DFT results

Al2BGaSb4 (space group Pmm2) was studied in PET-OMat-S (machine-learned potential), where its lowest q = 0 optical phonon frequency ν_opt (minus sign if imaginary) equals 48.48 1/cm, its average lattice thermal conductivity at room temperature equals 20.63 W m-1 K-1 and its isotropic average of the lattice thermal conductivity tensor at room temperature in the absence of isotopic disorder equals 21.05 W m-1 K-1.

Within DFT-PBEsol, FePd2Se2 (iron palladium selenide) (space group Ibam) (-1.6% axial strain in the [010] direction) is found to have a volume per atom of 15.2 A^3/atom.

Within DFT (r2SCAN), the Ba-Ag-Zn-Al compound BaAg2ZnAl (space group Imm2) is found to have a principal component of the electric field gradient at the barium site of -1.63 ×10²¹ V/m², a ηQ(Ba) of 0.99, an abs(CQ) for Ba of 9.28 MHz, a highest zero-field quadrupole resonance frequency of the Ba nuclei of 5.34 MHz, a principal component of the electric field gradient at the zinc site of 2.94 ×10²¹ V/m² and a ηQ(Zn) of 0.48.

orthorhombic palladium monosilicide (biaxial ε∥ = -1.2%, (100) plane) was studied in DFT (r2SCAN), where its longest Si bond length in the first coordination shell equals 2.755 Å and its ε⊥ (normal to the (100) plane) equals 1.203 %.

Within HSE06+SOC, mobile holes (h⁺) in BaBiAlS4 (barium bismuth aluminum sulfide) (space group P21/m) is found to have an absolute Seebeck coefficient S(T = 600 K) at doping level N = 1e+18 cm⁻³ of 739 uV/K, an absolute Seebeck coefficient S(T = 600 K) at doping level N = 1e+19 cm⁻³ of 541 uV/K, an absolute Seebeck coefficient S(T = 600 K) at doping level N = 1e+20 cm⁻³ of 344 uV/K and an absolute Seebeck coefficient S(T = 600 K) at doping level N = 1e+21 cm⁻³ of 154 uV/K.

Within DFT (r2SCAN), the Sc-Mg-Au-Al compound ScMgAuAl (space group F-43m) is found to have an electronic DOS at the Fermi energy of 0.31 per eV per atom.

Within r²SCAN+SOC, holes in In2Te2S (space group I41md) is found to have an absolute Seebeck coefficient S(T = 600 K) at doping level N = 1e+18 cm⁻³ of 638 uV/K, an absolute Seebeck coefficient S(T = 600 K) at doping level N = 1e+19 cm⁻³ of 442 uV/K, an absolute Seebeck coefficient S(T = 600 K) at doping level N = 1e+20 cm⁻³ of 260 uV/K and an absolute Seebeck coefficient S(T = 600 K) at doping level N = 1e+21 cm⁻³ of 101 uV/K.

The (11-2) surface of La2MgTiO6 (space group P21/c) was studied in r²SCAN+rVV10 (remark: perhaps lowered by a distortion), where its surface energy per unit area equals 1.43 J m⁻².

Within r²SCAN with HSE06 band edges, interstitial H in KNb3O8 (space group Cmcm) (in the growth that favours it most) (remark: further charges may be stable) is found to have a defect formation energy at the valence band maximum (q = +1) of -2.71 eV and a defect formation energy at the valence band maximum (q = -1) of 5.82 eV.

Within PET-OMat-S (machine-learned potential), tritungsten carbide (space group Pnma) (remark: without LO-TO splitting) is found to have a highest-frequency Γ mode without LO–TO splitting of 607 1/cm.

Within DFT (r2SCAN), ordered Sr0.5Ca0.5MoO4 (space group I-4m2) is found to have a highest thickness-shear piezoelectric coupling K² of 0.2 %, a highest e31,f under substrate clamping of 0.08 C/m2 and a highest figure of merit for piezoelectric energy harvesting of 0.1 GPa.

Within r²SCAN+rVV10 shifted to the HSE06 gap, CaPb2Br6 (calcium lead bromide) (space group R-3m) is found to have an ordinary refractive index at 589 nm of 2.18 and a refractive index n in the crystallographic c direction at λ = 589 nm of 2.12.

magnesium silicon phosphide (space group Pna21) was studied in hybrid DFT (HSE06), where its calculated minimum direct band gap equals 2.68 eV. In the lab, MgSiP2 (I-42d) shows a band gap of 2.2 eV.

Zr2Al4C5 (zirconium aluminum carbide) (space group R-3m) was studied in DFT (r2SCAN), where its shear modulus equals 138 GPa, its tensile modulus equals 334 GPa, its Poisson's ratio ν equals 0.21, its mass density equals 4.40 g/cc, its bulk modulus (K) equals 193 GPa and its universal elastic anisotropy (AU) equals 0.05.

Within DFT (r2SCAN), HfTaSb (hafnium tantalum antimonide) (space group I4/mmm) (remark: metallic, and in good metals electrons carry most of the heat) is found to have a B/G of 3.40, a longitudinal sound velocity of 3.92 km s⁻¹, a shear sound velocity of 1.80 km s⁻¹, a Debye velocity of 2.03 km s⁻¹, a Debye temperature θD of 220 K and a minimum lattice thermal conductivity of 0.55 W m-1 K-1.

The (110) surface plane of ordered ScHf0.75Zr0.25Fe4 (space group Cmm2) was studied in DFT (r2SCAN), where its surface energy per unit area equals 2.43 J m⁻².